{"compound": "Cu3Au-type PtCu3", "system": "biaxial ε_∥ = +1.5%, (111) plane", "method": "r2SCAN", "resistivity times mean free path, ρλ (in the basal plane) [10⁻¹⁶ Ω m²]": 9.843, "resistivity times mean free path, ρλ (along c) [10⁻¹⁶ Ω m²]": 7.741, "energy relative to the unstrained cell [meV/atom]": 5.112, "mean in-plane stress, positive in tension [GPa]": 4.290}
{"compound": "tetragonal CuBe2BS4", "space_group": "I-42m", "system": "temperature: 300, bands: hse06, carriers: holes, doping: 19", "method": "strained cells' levels (r2SCAN, without spin-orbit coupling)", "holes' deformation potential [eV]": 2.0}
{"compound": "tetragonal rubidium aluminum sulfide RbAlS2", "space_group": "I4/mcm", "method": "LDA", "depth of absorption at 30.4 nm by TDDFT [nm]": 80.2, "depth of absorption at 58.4 nm by TDDFT [nm]": 14.5, "reflectance at 30.4 nm by TDDFT [%]": 0.39, "reflectance at 58.4 nm by TDDFT [%]": 6.2, "depth of absorption at 30.4 nm over that at 58.4 nm": 5.5}
{"compound": "BeHAsO4·H2O", "space_group": "P1", "method": "r2SCAN+rVV10", "density [g/cm³]": 2.84, "energy above competing phases [meV/atom]": 16, "cohesive energy [eV/atom]": 4.37}
{"compound": "Cu2Hg3S2Cl6", "space_group": "P-1", "method": "a learned potential, which relaxed it where DFT didn't", "volume, as a learned potential alone relaxes it [Å³ per atom]": 25.21, "formation energy, as a learned potential alone relaxes it [eV per atom]": -0.568, "energy above rivals, as a learned potential alone relaxes it [meV per atom]": 62}
{"compound": "cubic rubidium palladium vanadium fluoride RbPdVF6", "space_group": "F-43m", "method": "r2SCAN+U", "computed least direct gap [eV]": 1.85}
{"compound": "CrCl2F", "space_group": "Immm", "method": "r2SCAN+U", "volume [Å³/atom]": 20}
{"compound": "tetragonal ReO2F2", "space_group": "P4/mmm", "method": "r2SCAN+rVV10", "volume [Å³/atom]": 18}
{"compound": "hexagonal sodium calcium nitride NaCa3N", "space_group": "P63/mmc", "method": "a learned potential, at 300 K with vibrations, on a structure that the potential relaxed and DFT didn't", "volume at 300 K with vibrations by a learned potential [Å³ per atom]": 30.06}
{"compound": "tetragonal Pb2SnSSe2", "space_group": "I4mm", "method": "PBEsol", "volume [Å³/atom]": 27}
{"compound": "tetragonal Pd-Hg-Pb compound Pd9Hg2Pb", "space_group": "I4mm", "method": "r2SCAN", "magnetic moment [μB/atom]": 0.0}
{"compound": "cubic rhenium(VI) oxide", "method": "r2SCAN", "lowest optical phonon at the zone centre (negative if imaginary) [cm⁻¹]": 343.2}
{"compound": "cubic Hf4CN3", "space_group": "Pm-3m", "method": "r2SCAN", "width of the clear window above the lowest plasmon [eV]": 0.00, "width of the hyperbolic range of photon energy [eV]": 0.00, "chroma C*": 35, "lightness L*": 92, "redness a*": -10, "yellowness b*": 33}
{"compound": "MgCuAl", "space_group": "Imma", "method": "r2SCAN", "volume [Å³/atom]": 16}
{"compound": "B2 LuAu", "space_group": "Pm-3m", "system": "biaxial ε_∥ = +1.5%, (001) plane", "method": "CHGNet 0.3.0 (machine-learned potential)", "lowest optical phonon at the zone centre (negative if imaginary) [cm⁻¹]": 44.82}
{"compound": "sphalerite zinc monoselenide", "system": "biaxial ε_∥ = -0.75%, (001) plane", "method": "PBEsol", "remark": "without LO-TO splitting", "highest zone-center phonon [cm-1]": 213, "observed": "unstrained ZnSe (zinc blende, F-43m): highest zone-centre phonon 205 cm⁻¹ (powder, 300 K, Raman scattering)"}
{"compound": "Mo4ReP5", "space_group": "P-6m2", "method": "r2SCAN", "density [g/cm³]": 8.39, "energy above competing phases [meV/atom]": 37, "cohesive energy [eV/atom]": 5.29, "states at Fermi level [per eV per atom]": 0.35}
{"compound": "BiTeCl", "space_group": "P63mc", "method": "r2SCAN+D3", "density [g/cm³]": 6.21, "energy above competing phases [meV/atom]": -29}
{"compound": "Ba2HgO3", "space_group": "R-3m", "method": "r2SCAN+rVV10", "formation energy [eV/atom]": -2.1}
{"compound": "cubic actinium copper antimonide Ac3Cu3Sb4", "space_group": "I-43d", "method": "HSE06", "computed band gap [eV]": 0.7}
{"compound": "monoclinic RbTaOCl4", "space_group": "P2/c", "method": "HSE06", "computed least direct gap [eV]": 4.24, "computed band gap with spin-orbit coupling [eV]": 4.17}
{"compound": "MgPtSn", "space_group": "P42/mmc", "method": "r2SCAN", "density [g/cm³]": 8.98, "energy above competing phases [meV/atom]": -38, "cohesive energy [eV/atom]": 4.28, "states at Fermi level [per eV per atom]": 0.37}
{"compound": "monoclinic PtTe2I", "space_group": "P2/m", "method": "r2SCAN+rVV10", "density [g/cm³]": 7.95, "energy above competing phases [meV/atom]": 52, "cohesive energy [eV/atom]": 3.45, "states at Fermi level [per eV per atom]": 0.24}
{"compound": "rock-salt ScS", "space_group": "Fm-3m", "system": "+1% biaxial strain in the (111) plane", "method": "PBE", "resistivity times mean free path, ρλ (in the basal plane) [10⁻¹⁶ Ω m²]": 8.693, "resistivity times mean free path, ρλ (along c) [10⁻¹⁶ Ω m²]": 8.622}
{"compound": "monoclinic TmAg2AsS4", "space_group": "P2", "method": "r2SCAN+rVV10, at 0 K, by one route", "spontaneous polarisation [μC/cm²]": 47.0}
{"compound": "orthorhombic sodium iron selenide Na2FeSe2", "space_group": "Ibam", "method": "r2SCAN+rVV10", "density [g/cm³]": 3.82, "cohesive energy [eV/atom]": 3.47}
{"compound": "aragonite calcium carbonate", "space_group": "Pnma", "method": "r2SCAN", "density [g/cm³]": 2.96, "energy above competing phases [meV/atom]": -223, "cohesive energy [eV/atom]": 6.08, "observed": "density 2.93 g/cm³ (aragonite, mineral specific gravity); CaCO3 (R-3c): cohesive energy 2849.3 kJ/mol (298.15 K, enthalpy of atomisation at 298 K)"}
{"compound": "monoclinic thallium molybdenum bromide Tl3MoBr5", "space_group": "C2/m", "method": "r2SCAN+U", "volume [Å³/atom]": 36}
{"compound": "orthorhombic iodine(I) bromide", "space_group": "Cmcm", "method": "HSE06", "computed band gap [eV]": 2.3}
{"compound": "monoclinic (S2F3)(AsF6)", "space_group": "P21", "method": "r2SCAN+D4", "magnetic moment [μB/atom]": 0.0}
{"compound": "orthorhombic rubidium molybdenyl iodate", "space_group": "Pna21", "method": "r2SCAN, static, by perturbation theory", "powder's static d [pm/V]": 6.30, "static d for like polarisations in the best direction [pm/V]": 10.09}
{"compound": "hexagonal lanthanum manganese iodide La3Mn2I", "space_group": "P-62m", "method": "PBE", "largest atomic moment [μB]": 3.39, "magnetisation [T]": 0.32, "size of the spin polarisation at Fermi level [%]": 31, "lead of parallel spins over the best other order [meV per magnetic atom]": 32}